Computed values

SrCu2Ga [Pmmn] by r2SCAN → ρλ figure of merit along the worst transport axis 63.4 ×10⁻¹⁶ Ω m²
Y2Te5 [No. 63] by r²SCAN+rVV10 → plasma energy 5.63 eV, rms Fermi velocity ⟨v_F²⟩^(1/2) 14.9 ×10⁵ m/s, ρ_0λ product 23.4 ×10⁻¹⁶ Ω m², minimum unscreened plasma frequency 0.15 eV, max. plasma freq. 6.90 eV, ρλ along the most favorable axis 15.6 ×10⁻¹⁶ Ω m²
SrMg2Hf2O7 [No. 139] by PBEsol → direction-averaged hole mass m_h (harmonic mean) 1.633 m_0, modulus of rigidity (Hill average) 91.18 GPa, Young's modulus (Voigt–Reuss–Hill average) 229.3 GPa, VRH Poisson's ratio 0.258, longitudinal wave velocity of the polycrystalline aggregate 6.420 km/s, polycrystalline shear wave velocity 3.669 km/s
TiTaMoCo [No. 216] by r2SCAN → ε_2^inter(0.5 eV) 42, ε_2^inter(0.75 eV) 53, ε_2^inter(1 eV) 59, ε_2^inter(1.25 eV) 45, ε_2^inter(1.5 eV) 36, ε_2^inter(2 eV) 31
LiInS [No. 129] by HSE06 → calculated E_g^dir 1.62 eV
rock-salt KBr [Fm-3m] by PBEsol → shear modulus (isotropic average) 8.16 GPa, isotropic Young's modulus 20.8 GPa, orientation-averaged Poisson's ratio 0.275, second-order elastic constant C11 36.7 GPa, second-order elastic constant C12 4.8 GPa, second-order elastic constant C13 4.8 GPa [lab value: shear modulus = 7.86 GPa (NaCl structure, polycrystal, 298 K, Voigt-Reuss-Hill average of single-crystal constants, from single-crystal elastic constants), Young's modulus = 27 GPa, Poisson's ratio = 0.3 (rocksalt), C11 = 34.2 GPa (293 K), C12 = 5.8 GPa (cubic, single crystal, 298 K)]
Ca2Mn9O13 [No. 2] by r²SCAN+U → maximum spin moment within an atomic sphere 4.17 μ_B
BaZrF6 [No. 225] by HSE06 → average volume per atom 24.4 Å^3/atom [lab value: BaZrF6 (Cmme): volume = 15.02 Å³/atom (293 K, diffraction)]
diamond-cubic Ge [Fd-3m], (110) surface, ending in Ge over Ge, from the bulk band edges by HSE06 → E_vac − E_CBM 4.03 eV [lab value: Ge (Fd-3m): surface electron affinity = 4.13 eV (300 K)]
HfZrO [No. 14] by r2SCAN → net spin moment 0.00 Bohr magnetons per atom
AgAlSnSe4 [No. 82] by r²SCAN+rVV10 and r²SCAN → elastic stiffness C11 48.4 GPa, elastic stiffness C12 21.5 GPa, elastic stiffness C13 32.2 GPa, elastic stiffness C33 49.5 GPa, elastic stiffness C44 23.8 GPa, elastic stiffness C66 18.8 GPa
Zr3Pd4Bi2Sb2 [No. 121], free carriers (electrons) by r²SCAN+SOC (remark: The undoped crystal's own electrons and holes change the coefficient by 10 μV/K or more up to 10¹⁸ per cm³ at 600 K and up to 10¹⁹ at 900 K, and the second set's often at heavier doping and lower temperature too. Those values hang on the gap, and on giving electrons and holes the same relaxation time. HSE06 gives these bands a gap of 0.78 eV) → peak relaxation-time-normalized power factor at room temperature with S at least 100 μV K⁻¹ in absolute value 13 ×10¹⁰ W/(m K² s)
SrAgTeF [P4/nmm], electrons by HSE06+SOC → thermopower at room temperature for a doping level of 1e+18 cm⁻³ -316 μV/K, thermopower at room temperature for a doping level of 1e+19 cm⁻³ -139 μV/K, thermopower at room temperature for a doping level of 1e+20 cm⁻³ -38 μV/K
HfZr2Se6 [No. 148] by HSE06+D3(BJ) → calculated energy gap 0.62 eV
CaEuCu2Sb2 [No. 164] by r2SCAN → g(E_F) 0.14 per eV per atom
CaGa2SiN4 [I-42m] by PBEsol → average volume per atom 11.7 Å^3/atom
AlV2O4 [Fd-3m] by the RPA on formation and cohesion (on r²SCAN's orbitals) → RPA formation energy -2.72 eV per atom
ZrS2 [No. 186] by r²SCAN+SOC (remark: The undoped crystal's own electrons and holes change the coefficient by 10 μV/K or more up to 10¹⁸ per cm³ at 900 K, and the second set's often at heavier doping and lower temperature too. Those values hang on the gap, and on giving electrons and holes the same relaxation time. r2SCAN usually makes a gap too narrow. HSE06 gives these bands a gap of 1.77 eV) → intrinsic Seebeck coefficient at 600 K with DOS scattering 461 μV/K, intrinsic Seebeck coefficient at 900 K with DOS scattering 296 μV/K
Rb3Pa2USe6 [No. 12] by r²SCAN+rVV10 → formation energy from the elements -1.56 eV per atom
tetragonal BiOBr [P4/nmm] by B3LYP (remark: it relaxed far from the starting structure) → average volume per atom 30.6 Å^3/atom [lab value: volume = 20.64 Å³/atom (diffraction)]
Sb2O2Te [No. 139] by SevenNet-0 (machine-learned potential) → average volume per atom 19.2 Å^3/atom
Ba4Sc3O10 [I4/mmm] by r2SCAN → formation energy from the elements -3.03 eV per atom
Rb2SrThS4 [No. 10], Li at the Sr position by r²SCAN+rVV10 with HSE06 band edges → number of singly occupied orbitals in the +3 charge state 0.00, number of singly occupied orbitals in the +1 charge state 0.00, number of singly occupied orbitals in the 0 charge state 1, number of singly occupied orbitals in the -1 charge state 0.00
inverse Heusler Fe2CoGe by r2SCAN (remark: without LO-TO splitting) → highest phonon wavenumber at q = 0 (without LO–TO splitting) 273 1/cm
MgPt2Si2 [No. 12] by r2SCAN → formation energy from the elements -0.73 eV per atom
Be2GeSiP4 [No. 82] by r2SCAN → average volume per atom 17.1 Å^3/atom
VMn2Zn [No. 123] by r2SCAN → Bader volume averaged over V sites 12.2 Å³, Bader volume averaged over Mn sites 14.3 Å³, Bader volume averaged over Zn sites 15.4 Å³
Ruddlesden-Popper Sr3Cr2O7 [No. 139] by r²SCAN+U → chromium electric field gradient (V_zz) 2.35 ×10²¹ V/m², EFG asymmetry (Cr) 0.00, absolute value of the nuclear quadrupole coupling constant of chromium 8.53 MHz, highest pure quadrupole resonance frequency of chromium 4.27 MHz
CaLaY2Te4 [No. 10] by r²SCAN+rVV10 → ρλ figure of merit along the worst transport axis 21.9 ×10⁻¹⁶ Ω m²
CoGa2Se4 [I-4] by r2SCAN → highest phonon frequency ω_max 266 1/cm, highest long-wavelength LO phonon frequency ω_LO 266 1/cm, ⟨ω_ph⟩ 163 1/cm, Debye characteristic temperature from the first moment of the phonon spectrum 313 K, max. phononic bandgap width 18 1/cm, zero-point vibrational energy (ZPVE) 30.3 meV/atom
CuAl3As2S2 [No. 115] by PBEsol → second-order elastic constant C13 63.01 GPa, second-order elastic constant C33 109.3 GPa, second-order elastic constant C44 46.27 GPa, VRH Poisson's ratio 0.303, longitudinal wave velocity of the polycrystalline aggregate 5.937 km/s, polycrystalline shear wave velocity 3.158 km/s
β-gallia-type Ga2O3(010) covered by Pd(001) by r²SCAN+rVV10 with HSE06 band edges → electron barrier height 1.63 eV [lab value: Pd on Ga2O3 (β): Schottky barrier for electrons = 1.27 eV (single crystal, (010) face, 300 K, internal photoemission)]